## MnP-type ZrTe (space group Pnma, no. 62)
r2SCAN meta-GGA results
Tc (μ* = 0.10): 0.00 K
Tc (μ* = 0.16): 0.00 K

## C5H8LiNO4 (space group P1, no. 1), p-type transport
HSE06 with spin–orbit coupling results
Seebeck coefficient at 600 K and a carrier concentration of 1e+18 cm⁻³: 769 μV/K
Seebeck coefficient at 600 K and a carrier concentration of 1e+19 cm⁻³: 570 μV/K
Seebeck coefficient at 600 K and a carrier concentration of 1e+20 cm⁻³: 371 μV/K
Seebeck coefficient at 600 K and a carrier concentration of 1e+21 cm⁻³: 167 μV/K

## C6H11N3O3 (space group P2_1, no. 4)
r2SCAN+rVV10 results
effective mass of electrons: 3.10 m_0

## InAlSnF6 (space group Cm)
r2SCAN meta-GGA results
remark: signs depend on the cell's orientation
frequency-doubling coefficient d11: 3.43 pm/V
frequency-doubling coefficient d33: -2.10 pm/V
frequency-doubling coefficient d13: 2.06 pm/V
frequency-doubling coefficient d12: -0.96 pm/V
frequency-doubling coefficient d31: -0.31 pm/V
frequency-doubling coefficient d32: -0.07 pm/V

## Bi2OSe2 (space group P4/nmm, no. 129)
HSE06 with spin–orbit coupling results
smallest eigenvalue of the electron effective-mass tensor: 0.085 m_0
electron density-of-states effective mass: 0.89 m_0
CB effective density of states at 300 K: 2.1e+19 per cm³
mh*: 0.22 m_0
mh* in the lightest direction: 0.15 m_0
maximum hole effective mass over all directions: 34 m_0

## LaInSe2 (space group Amm2, no. 38), p-type transport
r2SCAN with spin–orbit coupling results
remark: The undoped crystal's own electrons and holes change the coefficient by 10 μV/K or more up to 10¹⁸ per cm³ at 300 K, up to 10¹⁹ at 600 K and up to 10²⁰ at 900 K, and the second set's often at heavier doping and lower temperature too. Those values hang on the gap, and on giving electrons and holes the same relaxation time. r2SCAN usually makes a gap too narrow. HSE06 gives these bands a gap of 0.32 eV
maximum power factor divided by relaxation time at 300 K: 5.1 ×10¹⁰ W/(m K² s)
maximum power factor divided by relaxation time at 600 K: 19 ×10¹⁰ W/(m K² s)
maximum power factor divided by relaxation time at 900 K: 39 ×10¹⁰ W/(m K² s)

## Y8InSb3Te4 (space group R-3m, no. 166)
r2SCAN+rVV10 results
antimony electric field gradient (Vzz): 1.85 ×10²¹ V/m²
EFG asymmetry parameter η at the Sb site: 0.72
Sb NQCC (absolute value): 24.3 MHz
highest-frequency Sb NQR line: 6.74 MHz

## InGa2Sb2P (space group Cmc2_1, no. 36)
r2SCAN meta-GGA results
density ρ: 5.314 g/cm³
mean nearest-neighbour distance: 2.506 angstrom
a-axis lattice constant: 4.242 angstrom
cell length b: 22.09 angstrom
unit cell dimension c: 7.052 angstrom
mean separation ⟨d⟩ between phosphorus and its 4 closest neighbors: 2.466 angstrom

## Lu2RhIr (space group Fm-3m, no. 225)
r2SCAN meta-GGA results
n(Lu 5d) per atom summed over filled states: 2.1
normalized first moment of the occupied Lu 5d projected density of states about EF: -2.90 eV
n(Lu 4f) per atom summed over filled states: 14
normalized first moment of the occupied Lu 4f projected density of states about EF: -4.35 eV
n(Rh 4d) per atom summed over filled states: 8.4
normalized first moment of the occupied Rh 4d projected density of states about EF: -2.53 eV

## Ta2Nb2Ru (space group I4/mmm, no. 139)
r2SCAN meta-GGA results
remark: metallic, and in good metals electrons carry most of the heat
κe at 300 K (Wiedemann–Franz, PBEsol): 68 W m⁻¹ K⁻¹
bulk modulus divided by modulus of rigidity: 2.64
longitudinal sound velocity: 5.10 km s⁻¹
shear wave velocity: 2.56 km s⁻¹
average speed of sound: 2.87 km s⁻¹
θ_Debye: 332 K
minimum lattice thermal conductivity: 0.86 W m⁻¹ K⁻¹

## PNO2F6 (space group Cmmm, no. 65), at 0.5 GPa
SevenNet-0+D3(BJ) (machine-learned potential) results
lowest Γ-point phonon frequency excluding acoustic modes (imaginary reported as negative): 29.46 1/cm

## WMoCr4 (space group F-43m, no. 216)
r2SCAN meta-GGA results
N(EF): 1.35 per eV per atom

## Cd3Se2S (space group Cc), interstitial Se
r2SCAN+rVV10 with HSE06 band edges results
number of unpaired electrons in the +2 charge state: 0.00
number of unpaired electrons in the +1 charge state: 1
number of unpaired electrons in the 0 charge state: 0.00

## Li2SnO3 (space group Cmmm, no. 65), -1.2% uniaxial strain along [100]
HSE06 hybrid DFT results
lowest Γ-point phonon frequency excluding acoustic modes (imaginary reported as negative): 229.1 1/cm

## Ca2Pt3O8 (space group R-3m, no. 166)
r2SCAN meta-GGA results
calcium electric field gradient (Vzz): -3.02 ×10²¹ V/m²
EFG asymmetry parameter η at the Ca site: 0.00
Ca NQCC (absolute value): 2.98 MHz
highest-frequency Ca NQR line: 0.639 MHz

## MgV4Ru5 (space group P4/mmm, no. 123)
r2SCAN meta-GGA results
remark: the magnetic order is undecided
net magnetization: 0.1 Bohr magnetons per atom

## Y2Al3GaN6 (space group P4mm), at 5 GPa
r2SCAN meta-GGA results
a-axis lattice constant: 3.092 angstrom
unit cell dimension c: 13.65 angstrom
density ρ: 5.249 g/cm³
mean nearest-neighbour distance: 1.986 angstrom
Al-site bond length averaged over the 6 nearest neighbours: 2.168 angstrom

## CdSnCl6 (space group R-3, no. 148), (11-20) face, 9.4 Å film
DFT-LDA results
computed smallest direct gap: 1.056 eV

## AuSnSb (space group P3m1, no. 156), at 6 GPa
HSE06 hybrid DFT results
remark: without LO-TO splitting
highest Γ-point phonon frequency: 143 1/cm

## Cu13Ge2 (space group P-1, no. 2)
r2SCAN meta-GGA results
distance between nearest copper atoms: 2.50 angstrom
shortest Cu–Ge bond length: 2.51 angstrom

## tetragonal Pt2Si
r2SCAN meta-GGA results
basal-plane ρλ: 17.30 10⁻¹⁶ Ω m²
ρλ product along [001]: 6.379 10⁻¹⁶ Ω m²

## cubic pyrochlore Ca2Ta2O7
r2SCAN meta-GGA results
cell volume per atom: 13 Å^3/atom
observed: volume = 12.67 Å³/atom (diffraction)

## Sn7Ge3Pb2 (space group P3m1, no. 156)
r2SCAN meta-GGA results
density ρ: 6.113 g/cm³
mean nearest-neighbour distance: 2.725 angstrom
a-axis lattice constant: 4.531 angstrom
unit cell dimension c: 22.35 angstrom
mean separation ⟨d⟩ between lead and its 4 closest neighbors: 2.857 angstrom

## YAgMo2O8 (space group I-4m2)
r2SCAN meta-GGA results
conduction-band effective mass parallel to the ab plane: 1.1 m_0
electron effective mass along [001]: 1.2 m_0